First-principles data

DFT (r2SCAN) gives DyBi2O4Cl [P4/mmm] (at 600 K) a lattice thermal conductivity of 3.2 W/(m K), an isotopically pure lattice thermal conductivity of 3.2 W/(m K), a lattice thermal conductivity in 100 nm grains of 2.8 W/(m K), a lattice thermal diffusivity of 1.4 mm²/s, an isochoric heat capacity of 2.37 MJ/(m³ K) and a heat capacity weighted anharmonic linewidth percent of frequency of 6.4.
r2SCAN+rVV10 predicts that gallium(II) sulfide [No. 187] (temp. 300 K) has a lattice thermal conductivity of 28 W/(m K), an isotopically pure lattice thermal conductivity of 30 W/(m K), a lattice thermal conductivity in 100 nm grains of 12 W/(m K), a lattice thermal diffusivity of 16 mm²/s, an isochoric heat capacity of 1.72 MJ/(m³ K) and a heat capacity weighted anharmonic linewidth percent of frequency of 0.47. In experiments on GaS (P63/mmc), the thermal conductivity is 10 W/(m K) (single crystal, in the basal plane, 295 K, steady-state heat flow).
DFT (r2SCAN) gives the strontium beryllium nitride SrBe₂N₂ [No. 140] (temp. 600 K) a lattice thermal conductivity of 8.2 W/(m K), an isotopically pure lattice thermal conductivity of 8.2 W/(m K), a lattice thermal conductivity in 100 nm grains of 7.1 W/(m K), a lattice thermal diffusivity of 2.7 mm²/s, an isochoric heat capacity of 3.00 MJ/(m³ K) and a heat capacity weighted anharmonic linewidth percent of frequency of 2.8.
r2SCAN+U gives the cadmium cobalt fluoride CdCo₂F₆ [No. 162] (temp. 300 K) a lattice thermal conductivity of 5.1 W/(m K), an isotopically pure lattice thermal conductivity of 5.1 W/(m K), a lattice thermal conductivity in 100 nm grains of 3.7 W/(m K), a lattice thermal diffusivity of 1.8 mm²/s, an isochoric heat capacity of 2.81 MJ/(m³ K) and a heat capacity weighted anharmonic linewidth percent of frequency of 2.7.